ScMgRh4In2 (P4/mmm)
functional: DFT-r2SCAN
bare plasma frequency ω_pl: 3.82 eV
√⟨v_F²⟩: 6.13 ×10⁵ m/s
λ × ρ_0: 23.8 ×10⁻¹⁶ Ω m²
minimum plasma frequency: 3.80 eV
maximum Drude plasma frequency: 3.88 eV
resistivity–mean free path product along the best axis: 23.4 ×10⁻¹⁶ Ω m²

ordered Mg0.5Zn0.5O (P3m1), n-type carriers
functional: r²SCAN + SOC
S (300 K, doping 1e+18 cm⁻³): -333 μV/K
S (300 K, doping 1e+19 cm⁻³): -152 μV/K
S (300 K, doping 1e+20 cm⁻³): -42 μV/K

ZnC4N2H4I2 (P21/m)
functional: r²SCAN + SOC
valence-band spin-splitting energy: 0.00 meV
valence-band spin-splitting constant: 0.00 eV Å
conduction-band spin splitting Δ_c: 0.00 meV
spin-splitting coefficient α_CB: 0.00 eV Å

monoclinic HfO2 (P21/c), Y on Hf's site next to interstitial F
functional: PBE0
remark: Y_Hf–F_i(0) can rearrange into a lower defect; the host may rearrange around Y_Hf–F_i(0); Y_Hf–F_i can rearrange into a lower defect; F_i(+1) can rearrange into a lower defect; F_i can rearrange into a lower defect
complex binding energy (positive if bound) for Y_Hf^-1 + F_i^+1 -> (Y_Hf–F_i)^0: 0.82 eV

La1 Ru1 Zn1 (P-6m2)
functional: PET-OMAD-S (machine-learned potential)
V/N: 20.9 Å^3/atom

Ir1 Mn2 Ti3 (P4/mmm)
functional: DFT-r2SCAN
DOS at the Fermi level (SOC included): 0.45 per eV per atom
cohesive energy E_c including the spin-orbit interaction: 4.94 eV atom⁻¹

As1 Co1 Pd1 (P4/nmm)
functional: DFT-HSE06
calculated band gap: 0.00 eV

Bi1 O3 Rb3 (P2_13)
functional: DFT-HSE06
calculated minimum vertical gap between the valence and conduction bands: 4.31 eV
calculated band gap including spin-orbit coupling: 4.22 eV
calculated smallest same-k valence-to-conduction gap with SOC: 4.22 eV

Pd3 V2 (I4/mmm), [110] axis strained uniaxially by -1.5%
functional: DFT-r2SCAN
electronic density of states near the Fermi level (within about 0.2 eV): 0.967 states/eV per atom
E_strain: 1.211 meV per atom
uniaxial normal stress (compression negative): -1.639 GPa

B1 Fe1 (Cmcm)
functional: DFT-PBEsol
net spin moment: 0.56 μB/atom
measured: B1 Fe1 (beta-B1 Fe1 type, Pnma): saturation moment per atom 0.55 μB (4 K, magnetometry)

Cu2HfSeS2 (C2/m)
functional: DFT-r2SCAN
calculated band gap: 0.92 eV

Ba4 O12 Ru2 W1 (R3m)
functional: DFT-HSE06
calculated minimum vertical gap between the valence and conduction bands: 1.84 eV

Ba1 Na1 Nb1 O6 Ti1 (F-43m)
functional: r²SCAN shifted to the HSE06 gap
refractive index in the long-wavelength limit: 2.26
ε_inf: 5.09
real refractive index (589 nm): 2.36
Abbe's number: 15
photon energy hν at the 1 per micron onset of direct absorption: 3.51 eV
calculated absorption onset energy minus bandgap: 0.45 eV

SrZrPb2O7 (C2)
functional: SevenNet-l3i5 (machine-learned potential)
frequency of the lowest Γ-point optical mode (negative values denote imaginary frequencies): 58.39 cm^-1

BaCuSn (C2/m), (010) surface, 8.7 Å film
functional: r²SCAN+SOC
remark: doubtful: it includes the strain energy of another functional's geometry
surface formation energy: 0.87 J m⁻²

BaAu2AsSe4 (I222)
functional: r²SCAN+rVV10
ΔH_f: -0.60 eV atom⁻¹